Calculated properties

ordered Mg0.5Zn0.5O [P4/mmm] by PET-MAD-S 1.6 (machine-learned potential) -> volume 9.5 Å³/atom
titanium vanadium carbide TiVC2 [R-3m] by PET-OMat-S (machine-learned potential) -> volume 9.6 Å³/atom
lithium yttrium nickel antimonide Li4Y3Ni4Sb4 [P-43m] by DFT (r2SCAN) -> volume 17.7 Å³/atom
CaAlSnH [P3m1] by r2SCAN+rVV10 -> volume 20.4 Å³/atom
Li [Fm-3m], +2.4% biaxial strain in the (110) plane by DFT-PBEsol -> volume 20.7 Å³/atom [experiment: unstrained Li (Fm-3m): volume = 21.35 Å³/atom (diffraction)]
sodium lithium vanadium oxide Na2LiVO4 [I-42m] by DFT (r2SCAN) -> volume 13.2 Å³/atom
RuPo2 [P21/m] by r2SCAN+rVV10 -> volume 26.8 Å³/atom
In2NP [P3m1] by DFT (LDA) -> volume 19.6 Å³/atom